1. cubic AlP: r²SCAN formation energy -0.75 eV per atom [measured: formation enthalpy = -166.6 kJ/mol, or -0.8633 eV/atom (sphalerite)]
2. ScInAlN3 (P3m1), +3% uniaxial strain along [0001], other dimensions held: r²SCAN calculated smallest direct gap 2.529 eV
3. B$_2$SeS (R$\bar{3}$m, no. 166): r²SCAN+rVV10 volume 15.0 Å³ per atom
4. SrSi$_2$O$_5$ (Pmn2$_1$, no. 31): r²SCAN density 3.34 g/cm³, cohesive energy 6.32 eV/atom
5. tychite (Na$_6$Mg$_2$(CO$_3$)$_4$(SO$_4$)): r²SCAN volume 11.4 Å³ per atom [measured: volume = 11.59 Å³/atom (298 K, diffraction)]
6. BaSr$_2$BN$_3$ (P4mm, no. 99): HSE06 calculated band gap 1.78 eV
7. CuFe2S6 (P21/c): r²SCAN+rVV10 density 4.74 g/cm³, cohesive energy 4.00 eV/atom, states at Fermi level 0.333 per eV per atom
8. YHg (Pm$\bar{3}$m, no. 221), lattice fixed to that of YZn: LDA density of states within about 0.2 eV of the Fermi level 1.132 states/eV per atom, mean Fermi velocity 3.533 10⁵ m/s
9. SmThMg$_2$ (Fm$\bar{3}$m, no. 225): r²SCAN (remark: 4f moments left out) net magnetic moment 0.00 μB per atom
10. Hf$_2$ReAl (Fm$\bar{3}$m, no. 225), (111) surface plane: r²SCAN+rVV10 work function 4.17 eV
11. W7Ta (Pm-3): r²SCAN lowest optical phonon at the zone centre (negative if imaginary) 99.06 cm⁻¹, electron-phonon coupling constant λ 0.325, electrons' mean free path at 300 K 7.925 nm
12. WMn (Pm$\bar{3}$m, no. 221): GGA-PBE volume 13.6 Å³ per atom
13. Tl2Cu2SnSe4 (Ibam): HSE06 calculated least direct gap 0.90 eV
14. NiPdSi (P4/nmm, no. 129), spin polarisation off: r²SCAN formation energy -0.65 eV per atom
15. EuHfO3 (Pnma): r²SCAN density 9.30 g/cm³, energy above competing phases -51 meV/atom, cohesive energy 7.03 eV/atom
16. Rb$_2$AgCoCl$_6$ (Fm$\bar{3}$m, no. 225): r²SCAN+rVV10 volume 23.6 Å³ per atom
17. rock-salt LiCl (Fm$\bar{3}$m, no. 225): HSE06@PBE calculated band gap 7.76 eV [measured: band gap = 9.33 eV]
18. YNiSi (P63/mmc): r²SCAN, from the optical spectrum plasma energy of the free electrons 5.05 eV
19. MgZn(TeO$_3$)$_2$ (R3, no. 146): GGA-PBE formation energy -1.43 eV per atom
20. Cs$_2$SnBr$_2$Cl$_4$ (I4/mmm, no. 139): r²SCAN (remark: doubtful: the cell and its end members may not have kept one structure) energy of mixing from Cs2SnCl6 and Cs2SnBr6 in the Fm-3m structure 3.671 meV/atom
21. rock-salt ScP: r²SCAN density of states within about 0.2 eV of the Fermi level 0.104 states/eV per atom, shear modulus (Hill average) 69.86 GPa, Young's modulus (Hill average) 170.8 GPa, elastic constant C11 227.9 GPa, elastic constant C12 39.72 GPa, elastic constant C44 57.15 GPa
22. CdZn$_2$Se$_2$Te (P3m1, no. 156): Stillinger-Weber (force field) (remark: without LO-TO splitting) highest zone-center phonon frequency 314 cm⁻¹
23. Ti$_2$AlC MAX phase: GGA-PBE density of states within about 0.2 eV of the Fermi level 0.349 states/eV per atom
24. Li3FeNbO5 (P-1): r²SCAN+U density 4.35 g/cm³, energy above competing phases 41 meV/atom
25. NbCoPb (F$\bar{4}$3m, no. 216): GGA-PBE (remark: doubtful) hole mass (harmonic mean over directions) 0.595 m_e
26. Zr2TaC2N (P-3m1): GGA-PBEsol density 9.414 g/cm³, mean distance to the nearest neighbour 2.266 Å, lattice constant a 3.223 Å, lattice constant c 7.870 Å, mean distance from the Zr site to its 6 nearest neighbours 2.294 Å
27. BrF$_2$ (C2, no. 5): r²SCAN+rVV10 calculated band gap 2.48 eV
28. delafossite CuTaN2 (R-3m): r²SCAN density 9.15 g/cm³, energy above competing phases 149 meV/atom, cohesive energy 6.06 eV/atom
29. RbLuS2 (R-3m): r²SCAN+rVV10 net magnetic moment 0.00 μB per atom
30. RaThTe$_4$ (P2$_1$, no. 4), gap: G0W0, wavelength: 1064, thickness: 500: r²SCAN+rVV10 with independent particles and G0W0's gap electronic permittivity by independent particles 14.60
31. HfZrCAs (P3m1, no. 156): SevenNet-l3i5 (machine-learned potential) (remark: doubtful: it relaxed to a cell whose proportions differ from the given one's by over 8%) lowest optical phonon at the zone centre (negative if imaginary) 120.6 cm⁻¹
32. ThBN (Cmcm): r²SCAN+rVV10 energy above competing phases -7 meV/atom, states at Fermi level 0.26 per eV per atom